DFT results

Al4B3GaP8 (#8) by PBEsol → calculated smallest direct gap 0.757 eV
ordered Zn0.5Cd0.5Se2 (#14) by LDA → calculated smallest direct gap 0.766 eV
AgAs2Ba2Li (#187) by PBEsol → calculated smallest direct gap 0.433 eV
O4Pb2Si (#62), under 2.5 GPa by DD-RSH-CAM → calculated smallest direct gap 5.067 eV
AlGeSe (#166) by LDA → calculated smallest direct gap 0.601 eV
AgMgNaS4Sn (#82) by LDA (VWN) → calculated smallest direct gap 1.287 eV
HfRuI6 (P-31m), +1.5% biaxial strain in the (0001) plane by rVV10 → calculated smallest direct gap 1.034 eV
Br6CaSi (#148) by M08-SO → calculated smallest direct gap 5.585 eV
GeHfO8Ti2 (#10) by HSE06 → calculated smallest direct gap 3.429 eV
BeLi2MgN2 (#160) by mTASK → calculated smallest direct gap 4.464 eV
SSr (#194) by GLLB-SC → calculated smallest direct gap 5.566 eV; vs expt.: SSr (NaCl type, Fm-3m): smallest direct gap = 4.83 eV (single crystal, 2 K, direct gap at X point)
BN (#42), ε_biax = +2% in the (010) plane by non-SCC DFTB+LJ (tight binding) → calculated smallest direct gap 3.797 eV; vs expt.: BN (hexagonal layered, P63/mmc): smallest direct gap = 6.36 eV (film, 300 K, photocurrent excitation spectroscopy)